formula; symmetry; system; theory; result; experiment
Zr3Pd4As4; No. 6; -; r²SCAN; worst-axis ρ0λ 214 ×10⁻¹⁶ Ω m²; -
MnV3Sb2(PO4)6; No. 1; -; r2SCAN+U; net spin moment 0.28 μB/atom; -
C12H22Cl2MgN10O6; No. 2; -; r2SCAN+rVV10; "shortest O–H distance 0.97 Å; shortest N–H distance 1.04 Å; shortest C–H distance 1.08 Å; shortest N–N bond length 1.31 Å; shortest C–N distance 1.33 Å; shortest C–C bond length 1.38 Å"; -
BeO; P42/mnm; +1% uniaxial strain along [001], other dimensions held; GLLB-SC; calculated smallest valence-to-conduction band gap at the same k-point 10.83 eV; unstrained BeO (P63mc): band gap 10.4 eV
C7H8O2Se; No. 2; -; rVV10; E_form -0.23 eV/atom; -
Cs2PtCl4; No. 123; -; r2SCAN+rVV10; splitting of the top two valence bands 0.00 eV; -
LaY2MgO; No. 123; -; r²SCAN; B0 65 GPa; -
Mn2VO5; No. 15; -; r2SCAN+U shifted to the HSE06 gap; "refractive index at 589 nm nearly normal to the bc plane 2.52; RI at 589 nm (along b) 2.80; n(589 nm) at 7° from c 3.64"; -
K2HgSnSe4; No. 121; -; r2SCAN+rVV10 and r2SCAN; "C11 44.5 GPa; C12 14.6 GPa; C13 11.8 GPa; C33 71.4 GPa; C44 12.1 GPa; C66 13.7 GPa"; -
La2ZnVO6; No. 14; -; r2SCAN+U; net spin moment 0.00 μB/atom; -
RuGa2; No. 70; H_i; r2SCAN with HSE06 band edges; "transition level ε(0/+) measured from the VBM 0.58 eV; transition level ε(0/+) measured down from the CBM 0.01 eV"; -
Tb5C2Br9; No. 14; -; r2SCAN+rVV10; mean atomic volume 28.3 Å³/atom; volume 28.65 Å³/atom (293 K, diffraction)